Calculated properties

## Mo2NiCo (P4/mmm), on the lattice of Mo2RhCo
DFT (r2SCAN) results
bulk modulus B: 178 GPa

## AlTi3 (P6_3/mmc)
DFT (PBEsol) results
bulk modulus B: 122 GPa
measured: bulk modulus = 113 GPa

## Al2AuIr2CrTi2 (P-4m2)
DFT (r2SCAN) results
bulk modulus B: 190 GPa

## Al2CoTa3C (Fd-3m)
DFT (r2SCAN) results
bulk modulus B: 229 GPa

## Ni8ScP2 (C2/m)
DFT (r2SCAN) results
bulk modulus B: 199 GPa

## Zr4I4Br3Cl (P1)
rVV10 results
bulk modulus B: 27 GPa

## CdC2H3PO3·H2O (Pmn21)
r2SCAN+rVV10 results
bulk modulus B: 20 GPa

## ScMgSe2 (P-3m1)
DFT (r2SCAN) results
bulk modulus B: 76 GPa

## Bi2Ag6Ba (P4/mmm)
r2SCAN+rVV10 results
bulk modulus B: 59 GPa

## Nb3V4Sn2 (P-3m1)
DFT (r2SCAN) results
bulk modulus B: 144 GPa

## GaAlY2ScN5 (Cm)
PET-OMat-S (machine-learned potential) results
bulk modulus B: 123 GPa

## Ta4Nb4W (I4/mmm)
DFT (r2SCAN) results
bulk modulus B: 201 GPa

## Th2C2Sb (C2/c)
DFT (r2SCAN) results
bulk modulus B: 94 GPa

## Be13Yb (Fm-3c)
DFT (r2SCAN) results
bulk modulus B: 107 GPa

## FeZr2N (P6_3/mmc)
DFT (PBEsol) results
bulk modulus B: 172 GPa

## Ca3Na2Br6Cl2 (R-3m)
r2SCAN+rVV10 results
bulk modulus B: 19 GPa

## Cr2CaP2 (I4/mmm)
DFT (r2SCAN) results
bulk modulus B: 65 GPa

## RhW (Pmma)
DFT (r2SCAN) results
bulk modulus B: 313 GPa

## Zn2Eu2As3 (C2/m)
DFT (r2SCAN) results
bulk modulus B: 59 GPa

## Y4SiTe2Se (P2/m)
r2SCAN+rVV10 results
bulk modulus B: 71 GPa

## Ca18Sr8BaO27 (R-3m)
DFT (r2SCAN) results
bulk modulus B: 106 GPa

## Ca3NiMnO6 (R-3c)
r2SCAN+U results
bulk modulus B: 134 GPa

## AlInMgTe4 (I-4)
r2SCAN+rVV10 results
bulk modulus B: 30 GPa

## Zn3MoHf4 (P4/mmm)
DFT (r2SCAN) results
bulk modulus B: 129 GPa